With r2SCAN meta-GGA, we obtain for the (001) surface of GdAg2Si2 (I4/mmm) (ending in half a plane of Ag over Si) a magnetic moment within the atomic spheres of the uppermost Gd atoms of 7.10 Bohr magnetons. With PET-OMat-S (machine-learned potential), we obtain for wurtzite GaSb an E_form of -0.14 eV/atom. In the lab, GaSb (F-43m) shows a formation enthalpy of -41.9 kJ/mol.